crystal  space group  case  method  atomic volume [Å3/atom]  experiment
AgNbHfMg  No. 99  -  PET-MAD-S 1.6 (machine-learned potential)  19.3  -
WZnBa₂O₆  No. 225  -  r²SCAN+rVV10  13.3  volume 13.37 Å³/atom (diffraction)
Hg₄TeSeS₂  No. 121  -  HSEsol  27.9  -
Ni₄CoBa₂Ge₄  No. 12  -  DFT-r2SCAN  19.4  -
PdGe2  C2/m  -  PET-OMat-S (machine-learned potential)  18.2  -
WSe₃  No. 221  -  GFN1-xTB (tight binding)  29.5  -
VPt12Ga3  P4/mmm  -  DFT-r2SCAN  14.9  -
InSc₂Te₂S₂  No. 12  -  DFT (LDA)  25.0  -
ordered Mg₀.₅Zn₀.₅O  No. 156  uniaxial strain ∥ [112̄0]: -1.5%  PET-OMAD-S (machine-learned potential)  11.8  -
Sc3Cu2  P4/mbm  -  DFT-r2SCAN  18.9  -
Pb₃SrS₄  No. 65  -  r²SCAN+rVV10  26.5  -
RuTlCs₂F₆  No. 225  -  DFT-r2SCAN  20.0  -